DFT results

orthorhombic YNi₄Rh (Cmmm)
functional: r2SCAN meta-GGA
remark: metallic, and in good metals electrons carry most of the heat
bulk over shear modulus: 2.17
longitudinal sound speed: 5.63 km/s
transverse sound speed: 3.01 km/s
mean sound speed: 3.36 km/s
Debye temperature: 416 K
minimum lattice thermal conductivity: 1.1 W/(m K)

tetragonal Ti₂Co (I4/mmm)
functional: r2SCAN meta-GGA
remark: metallic, and in good metals electrons carry most of the heat
bulk over shear modulus: 1.76
longitudinal sound speed: 6.40 km/s
transverse sound speed: 3.64 km/s
mean sound speed: 4.05 km/s
Debye temperature: 495 K
minimum lattice thermal conductivity: 1.3 W/(m K)
experimental value: Ti2Co (Fd-3m): Debye temperature = 392 K (calorimetric, low-temperature heat capacity)